Calculated properties

When a V_{Te} center in Mg2Te2O7 (space group Cm) (2a position, fractional coordinates 0.72, 0, 0.37, equilibrated with the crystal's decomposition phases) is calculated with r2SCAN with HSE06 band edges, the formation energy with Fermi level at valence band top (charge +2) is 4.07 eV, the formation energy with Fermi level at valence band top (charge +1) is 3.71 eV, the formation energy with Fermi level at valence band top (charge 0) is 6.38 eV, the formation energy with Fermi level at valence band top (charge -1) is 7.62 eV and the formation energy with Fermi level at valence band top (charge -2) is 10.25 eV.
When Ba3Mn2O8 (space group R-3m) is calculated with Boltzmann equation in r2SCAN+U, the share of the lattice thermal conductivity that is tunnelling between modes at 300 K by the Boltzmann equation in r2SCAN+U is 31.71 % and the mean width of the phonons, as a share of their frequency, at 300 K by the Boltzmann equation in r2SCAN+U is 7.18 %.
We ran DFT-r2SCAN on HfZr2NiIr2Al3 (space group Amm2) and found that its bulk modulus is 170 GPa.
When Pm-3m BaZrO3(110) on P-4m2 InGaAs2(100) [zincblende (110)] is calculated with r2SCAN+rVV10 with HSE06 band edges, the valence offset (film less substrate) is -3.36 eV and the conduction offset (film less substrate) is 0.760 eV.
When Rb2MnVS4 (space group Fddd) is calculated with r2SCAN+rVV10 shifted to the HSE06 gap, the refractive index at long wavelengths is 2.18, the electronic permittivity is 4.74, the refractive index at 589 nm is 2.86, the birefringence at long wavelengths is 0.395, the birefringence at 589 nm is 1.692 and the onset of direct absorption at 1 per μm is 2.13 eV.
When Fe3CoRh12 (space group P4/mmm) is calculated with r2SCAN + spin-orbit coupling, the orbital moments (spins along c, Co) is 0.081 μB and the orbital moments (spins along a, Co) is 0.085 μB.
We ran r2SCAN + spin-orbit coupling on Sn3GeO5 (space group P21) and found that its undoped conductivity over relaxation time (900 K) is 6e-05 ×10¹⁸ per Ω m s.
When ferroselite (FeSe2) is calculated with optB86b-vdW, the elastic constant C33 is 242 GPa, the elastic constant C44 is 72.1 GPa and the elastic constant C66 is 118 GPa.
We ran DFT-r2SCAN on CaMg5P4 (space group P-3m1) (T = 600 K) and found that its frequency below which heat is carried in 100 nm grains (50%) is 100 cm-1 and its frequency below which heat is carried in 100 nm grains (90%) is 278 cm-1.
When Ni2PtCu5 (space group I4/mmm) is calculated with DFT-r2SCAN, the states at Fermi level with spin-orbit coupling is 0.53 per eV per atom and the cohesive energy with spin-orbit coupling is 4.24 eV/atom.
We ran r2SCAN and HSE06 on La2MgRuO6 (space group R-3) and found that its strongest infrared line is 361 cm-1, its strongest infrared line's intensity is 2193 km/mol, its total infrared intensity is 9400 km/mol and its highest polar longitudinal frequency is 708 cm-1.
When AlIr2O6 (space group P42/mnm) is calculated with DFT-r2SCAN, the volume is 10 Å³ per atom.
When the (110) surface of YNbO2(SeO3)2 (space group Cmce) (top layer 3 O, then 3 O and OSe, from the bulk band edges) is calculated with DFT-r2SCAN, the surface electron affinity is 4.6 eV.
We ran r2SCAN+rVV10 with HSE06 band edges on Cu2O(110) grown on Ca2PI(10-14) and found that its valence offset (film less substrate) is -0.07 eV and its conduction offset (film less substrate) is -0.45 eV.
We ran DFT-r2SCAN on Ni2B (space group C2/m) and found that its unscreened plasma energy of free electrons is 4.69 eV, its least unscreened plasma energy over polarisations is 3.37 eV, its lowest plasmon is 23.24 eV, its plasmonic quality −ε1/ε2 at 633 nm is 0.26, its sunlight absorbed by an opaque piece is 40 % and its daylight through a 10 nm film is 25 %.
We ran DFT-r2SCAN on the (100) surface of LaIr2SnSb (space group P4/nmm) (6.6 Å thick layer) and found that its mean distance to the nearest neighbour is 2.691 Å, its distance between the film's outermost nuclei is 4.968 Å and its shortest distance between two atoms is 2.532 Å.
When NaCe2Ag3S6 (space group C2/m) is calculated with DFT-r2SCAN, the energy above hull is 48 meV/atom, the cohesive energy is 4.17 eV/atom and the density is 5.20 g/cm³.
When RbAlAs2O7 (space group P-1) is calculated with DFT-r2SCAN, the shear modulus is 44.9 GPa, the Young's modulus is 108 GPa, the Poisson ratio is 0.20, the density is 4.06 g/cm³, the hydrostatic bulk modulus is 55.4 GPa and the universal anisotropy index is 0.71. In the lab, it shows a density of 4.09 g/cm³ (triclinic, calculated from lattice parameters, X-ray diffraction).
When C4H6N4O (space group P21/c) is calculated with r2SCAN+rVV10, the hole mass (at 5° from the normal to the ab plane) is 2.3 m_e, the hole mass (at 5° from a) is 3.9 m_e and the hole mass (along b) is 22 m_e.
When Ga2Te5 (space group I4/m) (+3% uniaxial strain along [100]) is calculated with DFT-HSE06, the computed smallest direct gap is 1.780 eV. When Ga2Te5 (I4/m) is measured, the smallest direct gap is 1.36 eV (film, optical absorption corrected for scattering).
When MgCd2Zn2O5 (space group P1) is calculated with DFT-HSE06, the computed band gap is 2.0 eV.
We ran DFT-r2SCAN on HfZn5 (space group Cmmm) and found that its states at the Fermi level per eV per atom of its element (Hf 5d) is 1.08 and its states at the Fermi level per eV per atom of its element (Zn 3d) is 0.011.
When Se on As's site in Ba3(BO3)As (space group P63/mmc) (in the growth that favours it most) is calculated with r2SCAN with HSE06 band edges (remark: further charges may be stable), the formation energy with Fermi level at valence band top (charge +1) is -1.30 eV and the formation energy with Fermi level at valence band top (charge 0) is 0.93 eV.
We ran DFT-r2SCAN on a neutral Mg vacancy in Mg6SnO8 (space group Fm-3m) (Mg-rich) and found that its formation energy is 9.0 eV.